{"compound": "SrPdO3", "space_group": "C2221", "method": "HSE", "computed minimum vertical gap between the valence and conduction bands [eV]": 2.57, "computed Eg^SOC [eV]": 2.47}
{"compound": "HgCd4Te5", "space_group": "R3m", "method": "HSE", "computed minimum vertical gap between the valence and conduction bands [eV]": 1.02, "computed Eg^SOC [eV]": 0.72, "expt.": "HgCd4Te5 (alloy, F-43m): band gap = 1.05 eV (300 K, optical transmission)"}